Computed values

[DFT-r2SCAN] C49 HfSi2 (Cmcm): a-axis lattice constant = 3.656 angstrom, cell parameter along the b axis = 14.59 angstrom, c = 3.642 angstrom, density = 8.024 g/cc, mean nearest-neighbour distance = 2.554 angstrom [experiment: a = 3.672, b = 14.57, c = 3.641 Å (diffraction, on the paper's own axes), density = 8.03 g/cm³ (orthorhombic, theoretical (X-ray) density)]
[DFT-r2SCAN] KCoAu3(CN)6 (P312): pressure derivative of the band gap = -66.8 meV/GPa, calculated dE_g/d ln V = 1.20 eV, calculated slope of the minimum direct gap vs. ln(V/V_0) = 0.73 eV, normalized volume derivative of the magnetic moment, (V/M)(dM/dV) = -0.01, bulk modulus −V(∂P/∂V) = 17.9 GPa
[r2SCAN+rVV10] monoclinic Cr1 Nb2 Te6 (C2/m): largest sphere-integrated spin magnetic moment = 3.09 μ_B
[DFT-PBEsol] orthorhombic Co6 Cu2 Fe1 Ni1 (Amm2): volume = 10.6 Å^3/atom